Simulation summary

TaRhCo (P63/mmc), -1.5% (0001) biaxial strain by WC => calculated band gap 0.00 eV
Co2PtPd (Pmmm) by HSE06 => calculated band gap 0.00 eV
FeCoNi, (001) film, about 11 Å thick (on the ordered crystal's own axes), with Cu for the outermost Fe by HISS => calculated band gap 0.00 eV
huntite-type GdFe3(BO3)4, r2SCAN+U relaxed structure by HISS => calculated band gap 4.79 eV
orthorhombic Cu3Ge, +3% (010) biaxial strain by HSE06 => calculated band gap 0.00 eV
Ga4PAs2Sb (Amm2) by PBEsol => calculated band gap 0.00 eV
In2WBr6 (Fm-3m) by LDA => calculated band gap 0.00 eV
Tl6SeI4 (P4/mnc), using the r2SCAN-rVV10 relaxed structure by evGW0 => calculated band gap 2.57 eV [experiment: band gap = 1.86 eV (single crystal, indirect)]
BaGdAgSeS2 (Cmcm) by r2SCAN+rVV10 => calculated band gap 1.85 eV
K2HfO3 (P63/mcm) by HSE06 => calculated band gap 5.79 eV
Ti2Pt3 (Cmcm) by PBEsol => calculated band gap 0.00 eV
PbSnO3 (R-3), +3% uniaxial strain parallel to [1-100] by PBEsol => calculated band gap 2.46 eV [experiment: unstrained PbSnO3 (Fd-3m): band gap = 2.8 eV (powder, UV-vis diffuse reflectance)]
AlIn3NP3 (Cm), shear strain of +1.2% between the [100] and [010] directions by PBE0 => calculated band gap 1.10 eV
NaRh6Si4 (P-6m2) by r2SCAN => calculated band gap 0.00 eV
Rb3Sb2Br9 (P-3m1) by r2SCAN+rVV10 => calculated band gap 1.97 eV [experiment: optical gap = 2.48 eV (at an unstated temperature)]
In7GeIrO8 (F-43m) by HSE06 => calculated band gap 1.39 eV
Cd2Mn2SSe3 (P1), +1.2% uniaxial strain along [001] by CAM-B3LYP => calculated band gap 4.94 eV
Ti2MoCr (C2/m) by r2SCAN => calculated band gap 0.00 eV
Zr6CO2 (P-31m) by r2SCAN => calculated band gap 0.00 eV
Pt2InTe3 (P-3m1) by r2SCAN+rVV10 => calculated band gap 0.00 eV
K2NiF4-type Ca2SiO4 (I4/mmm) by HSE06 => calculated band gap 6.12 eV
Rb2In2SiGe3O12 (P1), on the lattice of K2In2SiGe3O12 by HSE06 => calculated band gap 4.73 eV
AgSbS3 (Cmcm) by BLYP => calculated band gap 0.00 eV
BeP2 (P21/c), +1% (010) biaxial strain by HSE06 => calculated band gap 1.81 eV
Zn2HfO4 (Pbam) by HSE06 => calculated band gap 4.39 eV
SrPbSiS4 (P21/m) by HSE06 => calculated band gap 3.06 eV
CsGaUO2(PO4)2 (P-1) by r2SCAN => calculated band gap 2.72 eV
Ti2Rh2Co3Ni (Fmmm), uniaxial [001] strain of +2.4%, laterally clamped by HISS => calculated band gap 0.00 eV
C18H18ClNO (P-1) by HSE06 => calculated band gap 3.84 eV
NaBiS2 (R3m), R3m configuration, 40% heteroatomic pairs by HSE06 => calculated band gap 1.88 eV [experiment: NaBiS2 (alloy, Fm-3m): band gap = 1.4 eV (nanostructure, optical absorption)]
NiRhRuO6 (P-31c) by HSE06 => calculated band gap 0.75 eV
In2B2P3Sb (R3m) by HSE06 (remark: doubtful) => calculated band gap 0.40 eV